Calculated properties

At the r2SCAN with HSE06 band edges level, La_Ca in ordered CaHf0.5Zr0.5O3 (space group P21/c) (remark: further charges may be stable) shows a full width at half maximum of the emission band at 300 K for hole capture at charge 0 of 0.63 eV. At the harmonic phonons (r2SCAN, with PBEsol+U's Born charges) level, CaLaCrVO6 (space group Pc) shows a r2SCAN zero-point vibrational energy of 64.1 meV atom⁻¹, an ω_max (r2SCAN) of 746 cm^-1, a minimum r2SCAN phonon frequency at cell-doubling zone-boundary points (negative if imaginary) of 75 cm^-1, a r2SCAN ratio of the top to the bottom of the first phonon gap (1 if gapless) of 1.05 and a harmonic vibrational heat capacity per unit volume at 298 K calculated with r2SCAN of 2.871 MJ/(m³·K). According to r2SCAN+rVV10, KBeInCl4 (space group P21/m) has an electron effective mass for density of states calculations of 5.1 m₀, an effective density of states in the conduction band at 300 K of 2.9e+20 cm^-3, a CB1–CB2 separation of 0.00 eV, a hole mass of 1.5 m₀, a m*_DOS,h of 3.7 m₀ and a hole effective density of states (Nv) at 300 K of 1.8e+20 cm^-3. According to r2SCAN+rVV10, Rb2CoSe2 (space group Ibam) has a conduction-band effective mass of 11.00 m₀. At the DFT (r2SCAN) level, CaAs2O6 (space group P-31m) (temperature: 300) shows a phonon thermal conductivity κ_ph in the direction where it is highest, from the Boltzmann equation with r2SCAN at 300 K of 21.73 W m-1 K-1, a directionally averaged lattice thermal conductivity κ_l at 300 K for a monoisotopic composition (Peierls–Boltzmann equation, r2SCAN) of 17.24 W m-1 K-1, a four-phonon scattering rate of heat-carrying phonons normalized to their total rate at 300 K (Boltzmann equation, r2SCAN functional) of 3.4 %, a thermal-conductivity-weighted median phonon mean free path at 300 K from r2SCAN BTE calculations of 34.7 nm, an a-axis lattice thermal conductivity at 300 K (r2SCAN, phonon BTE) of 21.73 W m-1 K-1 and a b-axis κ_l at T = 300 K obtained by solving the BTE with the r²SCAN functional of 21.73 W m-1 K-1. According to DFT (r2SCAN), DyHf4N6(130) (space group Cmcm) has a vacuum work function of 2.0 eV. At the DFT (r2SCAN) level, Zr3Al (space group P42/n) (spin polarisation off) shows a volume of 22 Å³ per atom. Measurements on Zr3Al (Pm-3m) find a volume of 21.18 Å³/atom (diffraction). According to DFT (r2SCAN), hexagonal VSi2(0001) (VSi2 termination above VSi2) has a displacement of surface vanadium atoms away from the middle of the slab of -0.03 Å and a displacement of surface silicon atoms away from the middle of the slab of 0.05 Å. According to r2SCAN+rVV10, Ba2ZnSbP (space group P21/m) has an average phonon frequency of the Ba atoms of 80 cm^-1, an average phonon frequency of the Zn atoms of 136 cm^-1, an average phonon frequency of the Sb atoms of 91 cm^-1 and an average phonon frequency of the P atoms of 229 cm^-1. According to HISS, Zr3C (space group C2/m) has a computed band-gap energy of 0.0 eV. At the r2SCAN+U level, SrMnAsO6 (space group P312) shows a d ln M/d ln V of 0.70 and a bulk modulus −V(∂P/∂V) of 108 GPa. At the DFT (r2SCAN) level, LaTaCo (space group P4/nmm) shows a Ta quadrupolar coupling magnitude of 1593 MHz, a Ta NQR frequency ν_NQR (highest line) of 341 MHz, a V_zz(Co) of -2.93 ×10²¹ V/m², an asymmetry parameter η of the Co EFG tensor of 0.00, a Co quadrupolar coupling magnitude of 29.8 MHz and a Co NQR frequency ν_NQR (highest line) of 6.38 MHz.